Calculated properties

Calculations on a Ta₂Co contact to silicon(001) with r2SCAN with HSE06 band edges (remark: this method failed its lab check) yield an electron Schottky barrier of 0.48 eV and a hole Schottky barrier of 0.64 eV.
With r2SCAN with HSE06 band edges, we obtain for magnesium on the aluminum site in monoclinic aluminum niobate a FWHM at 300 K of the luminescence from electron capture by a centre of charge 0 of 0.75 eV.
Calculations on S1 Te2 Zn3 in P3m1, trigonal (+0.5% strain applied along the [11̄00] axis) with Stillinger-Weber (force field) yield an energy difference ΔE with respect to the unstrained lattice of 0.202 meV/atom and an applied uniaxial stress (σ > 0 for tension) of 0.496 GPa.
With r2SCAN+rVV10, we obtain for amorphous Si18Te82 (remark: a learned potential made the glass; this method failed its lab check; its conductivities tend to be low) an Allen-Feldman thermal conductivity at 600 K of 0.126 W/m·K.
Calculations on Ba4 Ge1 O8 Si1 in Pmn2₁, orthorhombic with HSE06 yield a longest Ge–neighbour distance in the first coordination sphere of 1.770 Å.
Calculations on Ag1 Pd2 Pt3 in P4/mmm, tetragonal with r2SCAN yield an unscreened Drude plasma energy of 6.10 eV, a minimum principal-axis bare plasma energy ħω_p,min of 4.86 eV, a plasmonic figure of merit −ε′/ε″ at 633 nm of 0.89, an α_s (opaque sample) of 24 %, a luminous transmittance of a 10 nm thick film of 21 % and a spectral width of the indefinite-permittivity range of 0.00 eV.
Calculations on Ir7 Sn6 Ti4 in Im3̄m, cubic with r2SCAN yield a titanium 3d occupation number per atom of 2.8, a barycentre of the filled part of the Ti 3d band referenced to the Fermi energy of -2.07 eV, an iridium 5d occupation number per atom of 8.1, a barycentre of the filled part of the Ir 5d band referenced to the Fermi energy of -3.04 eV, a tin 5s occupation number per atom of 1.3 and a barycentre of the filled part of the Sn 5s band referenced to the Fermi energy of -8.66 eV.
Calculations on Li1 Na1 Te1 in F4̄3m, cubic with PBEsol yield a volume of 27.4 Å³ per atom. In the lab, Li1 Na1 Te1 (Pnma) shows a volume of 25.07 Å³/atom (diffraction).
Calculations on In2 Zr1 in I4₁/amd, tetragonal with r2SCAN yield a temperature coefficient of resistivity at 300 K of 0.35 % per K, a specific electrical resistance at 77 K of 4.2 uOhm cm, a resistivity of a 8 nm nanowire along the most favorable of the three axes at 300 K of 48 uOhm cm, an electronic mean free path λ at T = 300 K weighted by contribution to the current of 11 nm, a transport relaxation time τ_tr (Drude model, 300 K) of 17 fs and a κ_e (Wiedemann–Franz, 300 K) of 31 W/m·K.
With HISS, we obtain for Ti2Rh in I4/mmm (-2.4% biaxial strain in the (001) plane) a minimum optical phonon frequency ω_min at the Γ point (imaginary modes negative) of 187.7 cm^-1.
With rev-vdW-DF2, we obtain for tricalcium silicate in I4/mcm, tetragonal a theoretical min. direct gap of 4.188 eV.
With HSE06, we obtain for a complex of a carbon self-interstitial and scandium on the silicon site in 4H-silicon carbide (remark: Sc_Si–C_i(+3) can rearrange into a lower defect; Sc_Si–C_i(+3) may not be converged) a trap level E_t − E_v (3+/+) of 0.07 eV and a trap depth E_c − E_t (3+/+) of 3.07 eV.